compound	space group	case	theory	remark	result	observed
ordered Ge₀.₂₅Si₀.₇₅	P3m1	-1.6% biaxial strain in the (0001) plane	GFN1-xTB (tight binding)	-	hole conductivity effective mass (directional harmonic mean) 0.328 m_0; strain-induced change in total energy 6.691 meV per atom; ⟨σ∥⟩ (tension positive) -3.029 GPa	-
ordered Sn₀.₃₁₂₅Ge₀.₆₈₇₅	Pm	-	DFT (r2SCAN)	-	V/N 26.6 Å3/atom	-
KCu₄AsS₄	P2₁	-	DFT (r2SCAN)	-	calculated minimum direct energy gap 1.47 eV	-
Na₄Al₃BS₈	C2	-	r²SCAN+rVV10	-	crystallographic density Dx 2.23 g/cm3; cohesion energy 4.18 eV/atom	-
TaTiMo	P3m1	-	DFT-PBEsol	-	ΔEf -0.09 eV/atom	-
A15 W₃Si	-	-	PET-OMAD-S (machine-learned potential)	without LO-TO splitting	highest-frequency Γ mode without LO–TO splitting 323 cm^-1	-
MgMnF₆	R-3	-	DFT (r2SCAN)	-	ΔEf -3.13 eV/atom	-
NaAgTa₂O₆	R3	-	an optimally tuned hybrid with spin-orbit coupling	-	calculated energy band gap 4.85 eV	-
Ga-doped 4H-SiC (10^20.6 cm⁻³) grown at 2200 °C with an anion share of 1	-	-	VASP (PBEsol with hybrid band edges)	-	chemical-potential supersaturation 0.874 eV	-
MgRh₆As₄	P-6m2	-	the RPA on formation and cohesion (on PBEsol's orbitals)	-	cohesive energy in the random-phase approximation 4.66 eV/atom	-
antifluorite K₂Se	-	temperature: 600, doping: 21	a relaxation time of 10 fs in r²SCAN with spin-orbit coupling	-	maximum n-type power factor at 600 K (τ = 10 fs) 6.7 μW/(cm K²); peak thermoelectric power factor (PF) for holes at 600 K with a constant relaxation time of 10 fs 6.2 μW/(cm K²)	-
CoBi	P6₃/mmc	neutral cobalt vacancy, 32-atom cell	DFT (r2SCAN)	-	average outward movement of the atoms coordinating the defect site -0.001 Å; max. displacement of host atoms 0.023 Å	-
α-LiAlO2	R-3m	-	DFT-PBE	-	V/N 8.4 Å3/atom	LiAlO2 (P41212): volume 10.52 Å³/atom (diffraction)
W₂MoS₅Te	Cm	free-standing 2D crystal, 2 layers	PET-OMAD-S+D3(BJ) (machine-learned potential)	-	cleavage energy 0.90 J m-2	-
δ′-NbN	P6₃/mmc	+2% biaxial strain in the (0001) plane, other dimensions held	DFT-PBEsol	-	lowest ω_opt(Γ) (< 0 if imaginary) 153.5 cm^-1; phonon-induced electrical resistivity parallel to the basal plane at room temperature 18.16 uOhm cm; 300 K lattice-scattering resistivity along c 14.49 uOhm cm; λep 0.214; electronic mean free path ℓ at room temperature 13.08 nm	unstrained NbN (Fm-3m): electron–phonon coupling constant 0.906 (by McMillan's formula); unstrained NbN (fcc, Fm-3m): resistivity 78 μΩ cm
Ti2SiGe	C2/m	neutral Ti vacancy, 32-atom cell	DFT-PBE	-	average outward movement of the atoms coordinating the defect site -0.056 Å; max. displacement of host atoms 0.138 Å	-
NaBaCeAsO₆	F-43m	neutral antisite cerium on the barium sublattice, 40-atom cell, from the pure elements	DFT-PBEsol	-	E_form -0.18 eV	-
K₂Be₃SiAs₄	Cm	-	hybrid DFT (HSE06)	-	calculated energy band gap 0.59 eV	-
SrS	Fm-3m	on the lattice of BaS	GW (G₀W₀@PBE)	-	calculated minimum direct energy gap 4.226 eV	unstrained SrS (NaCl type, Fm-3m): smallest direct gap 4.83 eV (single crystal, 2 K, direct gap at X point)
MgTi₆N₃	R-3m	-	DFT (r2SCAN)	-	ΔEf -1.26 eV/atom	-
RbReBr₅	C2/m	-	r²SCAN+rVV10	-	V/N 30.4 Å3/atom	-
Pr₂CuGaO₆	P2₁/c	-	hybrid DFT (HSE06)	4f levels left out	calculated energy band gap 2.16 eV	-
ordered Ge₀.₇₅Si₀.₂₅	R3m	-	DFT (r2SCAN)	-	lowest ω_opt(Γ) (< 0 if imaginary) 74.07 cm^-1	-
Ba₂YbWO₆	Fm-3m	-	DFT (r2SCAN)	-	V/N 14.8 Å3/atom	-